[r2SCAN+rVV10] trigonal Tl2SnAs2S6 [P-3, no. 147]: V/N = 25.2 Å³ per atom; vs observed: volume = 25.17 Å³/atom (diffraction)
[r2SCAN+U] Ag2ZnFeF7 weberite: bulk modulus = 82 GPa
[DFT (r2SCAN)] tetragonal CaYMg2Sn2Bi2 [P4mm, no. 99]: formation energy = -0.54 eV/atom
[r2SCAN+rVV10] orthorhombic Rb2USe3S [Immm, no. 71]: electron DOS mass mde = 6.0 m_e, effective density of states in the conduction band at 300 K = 3.7e+20 per cm³, CB1–CB2 separation = 0.00 eV, hole mass = 0.88 m_e, hole DOS mass mdh = 1.4 m_e, Nv at 300 K = 4e+19 per cm³